Calculated properties

Calculations on the (110) surface of Hf3Ru2Ni in P4/mmm (6.8 Å film) with DFT-r2SCAN yield a density of states within about 0.2 eV of the Fermi level of 0.659 states/eV per atom.

When unstrained LiGaS2 (orthorhombic Pna21) is measured, the band gap is 4.15 eV (single crystal, optical absorption). Calculations on LiGaS2 in P-4m2 (on the lattice of LiInS2) with B3LYP yield a calculated smallest direct gap of 2.926 eV.

With r2SCAN+rVV10, we obtain for triclinic AgF₈H₂Tc in P1̄, no. 2 a magnetic moment of 0.2 μB per atom.

With DFT-r2SCAN, we obtain for the trigonal Nb₂Ru(112̄0) surface in P3̄m1, no. 164 (9.0 Å film) a surface energy of 2.5 J/m².

Calculations on K2BaGa4Si8Te24 in P422 with r2SCAN+rVV10 yield a volume of 36 Å³ per atom.

With DFT-r2SCAN, we obtain for monoclinic AgGa₂Sr₂ in C2/m, no. 12 a formation energy of -0.4 eV per atom.

Calculations on monoclinic Ca₂O₆ScTa in P2₁/m, no. 11 (at 600 K) with DFT-r2SCAN yield a cubic forces at classical thermal displacements percent of harmonic of 21, a four phonon percent of heat carrying phonons scattering of 16 and a tunnelling percent of conductivity of 35.

With DFT-r2SCAN, we obtain for tetragonal AgAu₂Nb in P4/mmm, no. 123 a density of states within about 0.2 eV of the Fermi level of 0.599 states/eV per atom, a mean Fermi velocity of 5.491 10⁵ m/s, a Drude plasma energy (mean over directions) of 6.290 eV, a Drude plasma energy (in the basal plane) of 6.922 eV, a Drude plasma energy (along c) of 4.782 eV and a resistivity times mean free path, ρλ (mean over directions) of 8.905 10⁻¹⁶ Ω m².

With DFT-r2SCAN, we obtain for ilmenite KO₃Sb an energy above hull of 6 meV/atom, a cohesive energy of 4.16 eV/atom, a density of 4.50 g/cm³ and a formation energy with spin-orbit coupling of -1.773 eV/atom.

With DFT-r2SCAN, we obtain for orthorhombic Ba₂Bi₂Ca in Pnma, no. 62 a magnetic moment of 0.0 μB per atom.

Calculations on a phosphorus-on-aluminum antisite defect in cubic Al₃InP₄ in P4̄3m, no. 215 with r2SCAN with HSE06 band edges yield a zero phonon line (electron capture at charge +2) of 1.24 eV, a relaxation energy (electron capture at charge +2) of 0.27 eV, a mean phonon energy (electron capture at charge +2) of 40 meV, a lower bound on the Huang Rhys factor (electron capture at charge +2) of 6.7, a classical barrier to nonradiative capture (electron capture at charge +2) of 0.89 eV and an emission peak if radiative (electron capture at charge +2) of 0.98 eV.

Calculations on the (011) surface of BaPtAuAl5 in Imm2 (ending in half a plane of Ba over Al) with DFT-r2SCAN yield a mean surface energy of 1.17 J/m² and a mean tensile surface stress averaged over directions of 1.3 N/m.